Values from experiment

Fe3O4 (spinel, Fd-3m, 56 atoms per cell, coexisting with wustite, quenched from 1000 C) was studied experimentally, and its volume of the unit cell equals 591.9 Å³.

CoC4N14H6 (P-1, Z = 2, 293 K, diffraction) was studied experimentally, and its volume of the unit cell equals 522.5 Å³.

As measured, LaPb3 (Pm-3m, 4 atoms per cell, diffraction) is found to have a volume of the unit cell of 120.6 Å³.

As measured, HgBa2Ca2Cu3O8 (P4/mmm, 16 atoms per cell) is found to have a volume of the unit cell of 234.9 Å³.

NaPH4C2O6 (P2/c, Z = 4, diffraction) was studied experimentally, and its volume of the unit cell equals 586.4 Å³.

As measured, MnS2 (Pa-3, 12 atoms per cell, diffraction) is found to have a volume of the unit cell of 228 Å³.

As measured, Ho2Au (Pnma, 12 atoms per cell, diffraction) is found to have a volume of the unit cell of 304.1 Å³.

As measured, Al3Li (δ' (L12), Pm-3m, Z = 1) is found to have a volume of the unit cell of 64.48 Å³.

As measured, TiBe3 (NbBe3 type, R-3m, hexagonal axes, 36 atoms per cell) is found to have a volume of the unit cell of 372.2 Å³.

As measured, NpBi (NaCl type, Fm-3m, 8 atoms per cell) is found to have a volume of the unit cell of 258.5 Å³.

As measured, Rb2Cr2O7 (C2/c, Z = 4, diffraction) is found to have a volume of the unit cell of 778.2 Å³.

Ce2Ga12Cu (P4/nbm, Z = 2, 90 K, diffraction) was studied experimentally, and its volume of the unit cell equals 569.2 Å³.